{"compound": "ordered As2S1.5Te1.5", "system": "free-standing 2D crystal, -3% biaxial strain in its plane", "method": "PBEsol", "remark": "doubtful", "hole effective mass mh* harmonically averaged over directions [mₑ]": 0.308}
{"compound": "RbPS2", "space_group": "Cc", "method": "PBEsol", "remark": "doubtful", "hole effective mass mh* harmonically averaged over directions [mₑ]": 1.469}
{"compound": "3R-MoSe2", "system": "+2% uniaxial strain along [0001], other dimensions held", "method": "LDA (VWN)", "hole effective mass mh* harmonically averaged over directions [mₑ]": 1.101, "measured": "MoSe2 (P63/mmc): hole mass 0.6 m_e (monolayer, 80 K, micro-ARPES)"}
{"compound": "As2Cu3KRb2", "space_group": "No. 166", "method": "PBEsol+D3(BJ)", "hole effective mass mh* harmonically averaged over directions [mₑ]": 1.010}
{"compound": "AgAl2C2Cl8CuO2", "space_group": "No. 1", "method": "LDA", "remark": "doubtful", "hole effective mass mh* harmonically averaged over directions [mₑ]": 6.346}
{"compound": "As3Be4Na", "space_group": "No. 166", "method": "PBEsol", "hole effective mass mh* harmonically averaged over directions [mₑ]": 0.317}
{"compound": "Mg2ZrO4", "space_group": "C2/m", "method": "mBJ", "hole effective mass mh* harmonically averaged over directions [mₑ]": 1.216}
{"compound": "C8H4P2", "space_group": "P21/c", "method": "rVV10", "remark": "doubtful: it relaxed to a cell whose proportions differ from the given one's by over 8%", "hole effective mass mh* harmonically averaged over directions [mₑ]": 1.373}
{"compound": "AgGaO8Se2", "space_group": "No. 12", "system": "+2.4% uniaxial strain along [001]", "method": "HSE06", "remark": "doubtful", "hole effective mass mh* harmonically averaged over directions [mₑ]": 3.462}
{"compound": "CaMoO4", "space_group": "No. 88", "system": "at 16 GPa", "method": "LDA", "remark": "doubtful", "hole effective mass mh* harmonically averaged over directions [mₑ]": 2.190}
{"compound": "ordered CuBS0.5Se1.5", "space_group": "No. 1", "method": "PBEsol", "hole effective mass mh* harmonically averaged over directions [mₑ]": 0.370}
{"compound": "ordered In0.75Ga0.25S", "space_group": "No. 156", "method": "r2SCAN+D3(BJ)", "hole effective mass mh* harmonically averaged over directions [mₑ]": 0.388}
{"compound": "Sr2Sb2O4BrCl", "space_group": "P-1", "system": "2 + 2 superlattice", "method": "HSE06", "hole effective mass mh* harmonically averaged over directions [mₑ]": 1.154}
{"compound": "AsNa3Se4", "space_group": "No. 217", "method": "mBJ", "hole effective mass mh* harmonically averaged over directions [mₑ]": 0.976}
{"compound": "PS3Tl3", "space_group": "No. 160", "method": "MS0", "hole effective mass mh* harmonically averaged over directions [mₑ]": 0.700}
{"compound": "BrCINPSr2", "space_group": "No. 6", "method": "HLE17", "remark": "doubtful", "hole effective mass mh* harmonically averaged over directions [mₑ]": 1.919}